Simulation summary

When RhV3O9 in C2/c, No. 15 is calculated with HSE06, the calculated band gap E_g is 2.20 eV.
When Co2Ir in Cm, No. 8 is calculated with r2SCAN, the absolute value of the spin moment μ_S at the Ir site (SOC included) is 0.50 Bohr magnetons and the total spin magnetization with SOC is 4.28 μB per formula unit.
We ran r2SCAN on CaPd3Sn2 in P6/mmm, No. 191 and found that its electronic DOS at the Fermi energy is 0.47 per eV per atom.
We ran HSE06 on PbCu2O2 in C2/c, No. 15 and found that its calculated band gap E_g is 1.83 eV. Experiment gives PbCu2O2 (C2/c) a band gap of 1.7 eV (powder, optical measurement).
We ran r2SCAN+U on MnSb2O6Se in C2/c, No. 15 and found that its bulk modulus K is 36 GPa.
When Hg2Be2SeTe3 in P3m1 is calculated with LAK, the cell volume per atom is 28.8 A^3/atom.
We ran r2SCAN+rVV10 on K2BaUSe4 in P2/m, No. 10 and found that its CBM effective mass is 2.80 m_e.
When TlGdBeF6 in P21/m, No. 11 is calculated with r2SCAN, the cell volume per atom is 14.2 A^3/atom.